Mg2InSbO6 in R3; GW (G₀W₀@r2SCAN); theoretical minimum direct band gap 4.90 eV; spectral weight of the quasiparticle peak at the VBM 0.78; QP renormalization factor Z_CBM 0.83; theoretical Eg^SOC 4.79 eV; theoretical direct band gap with SOC 4.90 eV
Bi₂O₂(SO₄) in C2/c, monoclinic; hybrid DFT (HSE06); theoretical minimum direct band gap 4.48 eV; theoretical Eg^SOC 3.56 eV; ρ_calc 7.59 g/cm3; formation energy with respect to competing phases -21 meV per atom
silica (SiO₂) in Cmc2₁, orthorhombic; hybrid DFT (HSE06); theoretical minimum direct band gap 7.71 eV [expt.: SiO2 (P42/mnm): optical gap 8.75 eV (single crystal, 290 K, optical absorption threshold)]
NaGaSn₂F₈ in P-1, triclinic; hybrid DFT (HSE06); theoretical minimum direct band gap 4.30 eV; theoretical Eg^SOC 4.21 eV; theoretical direct band gap with SOC 4.29 eV
Tl₂U₃S₈ in C2/m, monoclinic; hybrid DFT (HSE06); theoretical minimum direct band gap 0.33 eV
Tl₃(CO₃)F in P2₁, monoclinic; hybrid DFT (HSE06); theoretical minimum direct band gap 4.01 eV; theoretical Eg^SOC 3.46 eV
Na4Sr2SiAs4 in Cc; hybrid DFT (HSE06); theoretical minimum direct band gap 1.26 eV; theoretical Eg^SOC 1.21 eV; ρ_calc 3.37 g/cm3; formation energy with respect to competing phases -13 meV per atom
cesium nonachlorodibismuthate (Cs₃Bi₂Cl₉) in P-3m1, trigonal; hybrid DFT (HSE06); theoretical minimum direct band gap 3.84 eV; theoretical Eg^SOC 2.73 eV; theoretical direct band gap with SOC 2.87 eV [expt.: Cs3Bi2Cl9 (Pnma): smallest direct gap 4.42 eV (295 K, continuum onset), optical gap 3.02 eV (UV-vis absorption)]
Cs₄Al₂O₄(O₂) in C2/m, monoclinic; r2SCAN0; theoretical minimum direct band gap 3.91 eV; ρ_calc 4.41 g/cm3; formation energy with respect to competing phases 59 meV per atom
BaYGaS4 in P21/m; hybrid DFT (HSE06); theoretical minimum direct band gap 2.87 eV; theoretical Eg^SOC 2.65 eV
Ba2CuAmO6 in I4/mmm; DFT (r2SCAN); theoretical minimum direct band gap 0.58 eV; theoretical Eg^SOC 0.43 eV
ZrSi₂N₄ in I-4, tetragonal; hybrid DFT (HSE06); theoretical minimum direct band gap 3.95 eV
Ca₄ZrN₄ in P-1, triclinic; hybrid DFT (HSE06); theoretical minimum direct band gap 2.25 eV; theoretical Eg^SOC 2.15 eV
MgZn3O4 in P-43m; hybrid DFT (HSE06); theoretical minimum direct band gap 3.06 eV [expt.: MgZn3O4 (alloy, P63mc): band gap 3.83 eV (film, optical absorption)]
K₂CaCeTe₄ in P2/m, monoclinic; hybrid DFT (HSE06); theoretical minimum direct band gap 1.49 eV; theoretical Eg^SOC 0.92 eV; theoretical direct band gap with SOC 1.24 eV
Na2CaSi in F-43m; DFT (r2SCAN); theoretical minimum direct band gap 0.85 eV